DFT results

We ran PET-OMAD-S (machine-learned potential) on Hf4CN3 [Pm-3m] and found that its longitudinal wave speed cL in a polycrystal is 5.945 km/s, its vt (polycrystal) is 3.514 km/s and its Debye temperature derived from elastic moduli is 512.4 K.
We ran PBE on cubic CaPtTe [F4̄3m] and found that its total magnetic moment per atom is 0.00 μ_B/atom.
We ran HSE06+D3 on monoclinic mercury indium selenide [C2/m] and found that its V/N is 26.8 Å³ per atom. As measured, HgIn2Se4 (I-4) has a volume of 28.00 Å³/atom (diffraction).
When cubic Li₂PdIn [F4̄3m] is calculated with PBEsol with the coupling to phonons, the Sommerfeld constant γ is 4.75 mJ/(mol K²).
When monoclinic LaBiTe₃ [C2/m] is calculated with r²SCAN+rVV10, the wavenumber of the softest optical phonon is 32 cm⁻¹ and the top of the phonon spectrum at Γ with the LO–TO correction applied is 157 cm⁻¹.
When CaTa2S4 [Imm2] is calculated with r2SCAN, the V/N is 19.9 Å³ per atom.
When tetragonal Mg₂Zr₆Pt [I4/mmm] is calculated with PBE, the calculated density is 6.59 g/cm^3, the E_compound − E_competing phases is 47 meV/atom, the cohesive energy Ec is 5.30 eV/atom and the density of states at the Fermi level is 0.98 per eV per atom.
When β-tellurium monoiodide is calculated with r²SCAN+rVV10, averaged at 300 K, the direction-averaged hole mass is 0.71 m_0.
When Hf2CP [R3m] is calculated with PBEsol, the lowest optical phonon frequency at Γ (imaginary shown as negative) is 54.47 cm⁻¹.
We ran MEAM (force field) on wurtzite aluminum nitride (uniaxial strain ε = -2.25% along [112̄0]) and found that its E(ε) − E(0) is 3.444 meV/atom and its stress along the uniaxial loading direction (positive for tension) is -4.910 GPa.
We ran PBEsol on hexagonal LiNbB₄ [P6/mmm] and found that its electron-phonon resistivity at 300 K is 9.5 uOhm cm.
When half-Heusler CuCdSb is calculated with r2SCAN, the formation energy per atom is -0.03 eV/atom.
We ran r²SCAN with independent particles and HSE06's gap, at long wavelengths on antifluorite potassium selenide and found that its static birefringence Δn (IPA) is 0.000 and its zero-frequency IPA refractive index n(0) is 1.80.
When TaRuSb [F-43m] is calculated with r²SCAN+rVV10, the total magnetic moment per atom is 0.00 μ_B/atom.
When tetragonal Ba₄CoO₅ [P4/nmm] is calculated with r²SCAN+U, the calculated density is 6.04 g/cm^3.
We ran r²SCAN+rVV10 on hexagonal LaAuCd [P6̄2m] and found that its total magnetic moment per atom is 0.00 μ_B/atom.